Calculated properties

Q: What does r2SCAN meta-GGA give for Ba<sub>3</sub>CdGa<sub>2</sub>Si<sub>3</sub> (P-62m, No. 189)?
A: The heat of formation is -0.52 eV/atom.

Q: What does r2SCAN meta-GGA give for antiperovskite Ca<sub>3</sub>GeN?
A: The heat of formation is -0.87 eV/atom.

Q: What does DFT (PBE) give for Ta3TiC4 (Cmmm)?
A: The heat of formation is -0.75 eV/atom.

Task: estimate the r2SCAN+rVV10 result for SrPbZnI<sub>6</sub> (P1, No. 1).
Answer: heat of formation -1.06 eV/atom

Q: What does r2SCAN meta-GGA give for MgSnF<sub>6</sub> (Fm-3m, No. 225)?
A: The heat of formation is -3.16 eV/atom.

Task: estimate the r2SCAN+rVV10 result for Li<sub>2</sub>HfF<sub>6</sub> (P-31m, No. 162).
Answer: heat of formation -3.74 eV/atom

Q: What does DFT (PBE) give for BeZnSe<sub>2</sub> (P3m1, No. 156)?
A: The heat of formation is -0.70 eV/atom.

Task: estimate the r2SCAN+rVV10 result for Cs<sub>2</sub>P<sub>4</sub>S<sub>11</sub> (P1, No. 1).
Answer: heat of formation -0.55 eV/atom

Task: estimate the DFT (PBEsol) result for Ag2Au (R-3m).
Answer: heat of formation -0.03 eV/atom

Q: What does PET-OMAD-S (machine-learned potential) give for ZnS (P6<sub>3</sub>/mmc, No. 194)?
A: The heat of formation is -0.54 eV/atom.
Experiment gives ZnS (phase not stated) a formation enthalpy of -202.9 kJ/mol (298 K).

Task: estimate the r2SCAN+D3(BJ) result for In3PAsSb (Cm) (remark: doubtful: it includes the strain energy of another functional's geometry).
Answer: heat of formation -0.30 eV/atom

Task: estimate the DFT (PBEsol) result for PtGe2 (Cmce).
Answer: heat of formation -0.34 eV/atom

Q: What does r2SCAN+U give for SrCoTc2O6 (No. 146)?
A: The heat of formation is -1.96 eV/atom.

Q: What does PET-OMat-S (machine-learned potential) give for trigonal BaSi2 (P-3m1)?
A: The heat of formation is -0.34 eV/atom.
Experimentally, BaSi2 (Pnma) has a formation enthalpy of -140 kJ/mol (powder, Knudsen effusion vapour pressures).

Q: What does r2SCAN+rVV10 give for CrO(OH) (Pmn2<sub>1</sub>, No. 31)?
A: The heat of formation is -1.98 eV/atom.
As measured, Cr2O3(H2O) (phase not stated) has a formation enthalpy of -360 kcal/mol (298 K).

Q: What does r2SCAN meta-GGA give for Ba<sub>5</sub>Ga<sub>5</sub>Bi (P-6m2, No. 187)?
A: The heat of formation is -0.67 eV/atom.